{"formula": "La2TiZnBiAsO2", "sg": "I2_12_12_1, no. 24", "xc": "PBEsol+DMFT", "electronic specific-heat coefficient γ [mJ/(mol K²)]": 16.968}
{"formula": "Ni2SnSb(001) surface", "sg": "Pmmn, no. 59", "case": "13.5 Å thick layer", "xc": "PBEsol+DMFT", "electronic specific-heat coefficient γ [mJ/(mol K²)]": 6.712}
{"formula": "Nb2Pd", "sg": "I4/mcm, no. 140", "case": "ε_biax = -2.4% in the (001) plane", "xc": "PBEsol+DMFT", "electronic specific-heat coefficient γ [mJ/(mol K²)]": 10.320}
{"formula": "KNi2Se2", "sg": "I4/mmm, no. 139", "case": "external pressure of 8 GPa", "xc": "PBEsol+DMFT", "electronic specific-heat coefficient γ [mJ/(mol K²)]": 15.010, "experimental value": "KNi2Se2 (I4/mmm): Sommerfeld coefficient = 44 mJ/(mol K²) (with a mass enhanced only at low temperatures, from 2 to 10 K, by heat capacity, on a powder)"}
{"formula": "Ta2TiNb3", "sg": "R-3m", "xc": "PBEsol+DMFT", "electronic specific-heat coefficient γ [mJ/(mol K²)]": 15.768}
{"formula": "V2TaSn", "sg": "Cmcm, no. 63", "xc": "PBEsol+DMFT", "electronic specific-heat coefficient γ [mJ/(mol K²)]": 11.300}
{"formula": "TiMoSeTe3", "sg": "P3m1", "xc": "PBEsol+DMFT", "electronic specific-heat coefficient γ [mJ/(mol K²)]": 5.226}
{"formula": "HfTiSb", "sg": "P4/nmm, no. 129", "xc": "PBEsol+DMFT", "electronic specific-heat coefficient γ [mJ/(mol K²)]": 4.959}
{"formula": "Hf2VSe4Te2", "sg": "P3m1, no. 156", "xc": "PBEsol+DMFT", "electronic specific-heat coefficient γ [mJ/(mol K²)]": 44.226}
{"formula": "Pt2NiAg", "sg": "P4/mmm", "case": "(110) surface, 7.7 Å film", "xc": "PBEsol+DMFT", "electronic specific-heat coefficient γ [mJ/(mol K²)]": 34.912}
{"formula": "PdRh2", "sg": "Immm, no. 71", "xc": "PBEsol+DMFT", "electronic specific-heat coefficient γ [mJ/(mol K²)]": 15.825}
{"formula": "GdCoC2", "sg": "Cc, no. 9", "xc": "PBEsol+DMFT", "electronic specific-heat coefficient γ [mJ/(mol K²)]": 3.060}
{"formula": "MgCo3Al2(110) surface", "sg": "P4/mmm, no. 123", "case": "4.0 Å thick layer", "xc": "PBEsol+DMFT", "electronic specific-heat coefficient γ [mJ/(mol K²)]": 59.718}
{"formula": "Ti2Co4CuRh", "sg": "P4/mmm, no. 123", "xc": "PBEsol+DMFT", "electronic specific-heat coefficient γ [mJ/(mol K²)]": 33.656}
{"formula": "HfTiP", "sg": "P-62m, no. 189", "xc": "PBEsol+DMFT", "electronic specific-heat coefficient γ [mJ/(mol K²)]": 5.517}
{"formula": "Ti5WRu4", "sg": "P4/mmm, no. 123", "case": "external pressure of 2 GPa", "xc": "PBEsol+DMFT", "electronic specific-heat coefficient γ [mJ/(mol K²)]": 12.89}
{"formula": "PtPd3Ni4", "sg": "I4/mmm, no. 139", "xc": "PBEsol+DMFT", "electronic specific-heat coefficient γ [mJ/(mol K²)]": 87.44}
{"formula": "HfTiAg2", "sg": "P4mm", "xc": "PBEsol+DMFT", "electronic specific-heat coefficient γ [mJ/(mol K²)]": 6.068}
{"formula": "NbVTe4", "sg": "P-3m1, no. 164", "case": "superlattice with 3/3 periodicity", "xc": "PBEsol+DMFT", "electronic specific-heat coefficient γ [mJ/(mol K²)]": 22.122}
{"formula": "MgHfRuPt", "sg": "F-43m, no. 216", "xc": "PBEsol+DMFT", "electronic specific-heat coefficient γ [mJ/(mol K²)]": 1.136}
{"formula": "Ru2Si", "sg": "Fm-3m, no. 225", "case": "external pressure of 8 GPa", "xc": "PBEsol+DMFT", "electronic specific-heat coefficient γ [mJ/(mol K²)]": 8.928}
{"formula": "vanadium diselenide (VSe2)", "sg": "Pbca, no. 61", "case": "using the HfSe2 cell parameters", "xc": "PBEsol+DMFT", "electronic specific-heat coefficient γ [mJ/(mol K²)]": 40.56}
{"formula": "HfTa2Fe3", "sg": "P4/mmm, no. 123", "case": "using the NbTa2Fe3 cell parameters", "xc": "PBEsol+DMFT", "electronic specific-heat coefficient γ [mJ/(mol K²)]": 38.844}
{"formula": "LaRhSn3", "sg": "I4mm, no. 107", "xc": "PBEsol+DMFT", "electronic specific-heat coefficient γ [mJ/(mol K²)]": 4.115}
{"formula": "TaNbC", "sg": "P31m, no. 157", "xc": "PBEsol+DMFT", "electronic specific-heat coefficient γ [mJ/(mol K²)]": 2.301}
{"formula": "La2Fe17", "sg": "R-3m", "xc": "PBEsol+DMFT", "electronic specific-heat coefficient γ [mJ/(mol K²)]": 317.9}
{"formula": "Hf2MoN3", "sg": "Immm, no. 71", "xc": "PBEsol+DMFT", "electronic specific-heat coefficient γ [mJ/(mol K²)]": 5.568}
{"formula": "WMoGe4", "sg": "P4/mmm", "xc": "PBEsol+DMFT", "electronic specific-heat coefficient γ [mJ/(mol K²)]": 3.450}
{"formula": "YCo2Ge2", "sg": "I4/mmm, no. 139", "xc": "PBEsol+DMFT", "electronic specific-heat coefficient γ [mJ/(mol K²)]": 9.705}
{"formula": "Zr2Nb2CN", "sg": "P3m1, no. 156", "xc": "PBEsol+DMFT", "electronic specific-heat coefficient γ [mJ/(mol K²)]": 10.944}
{"formula": "YPdAuAg", "sg": "F222, no. 22", "xc": "PBEsol+DMFT", "electronic specific-heat coefficient γ [mJ/(mol K²)]": 4.000}
{"formula": "Y2RuSi", "sg": "Amm2, no. 38", "xc": "PBEsol+DMFT", "electronic specific-heat coefficient γ [mJ/(mol K²)]": 5.900}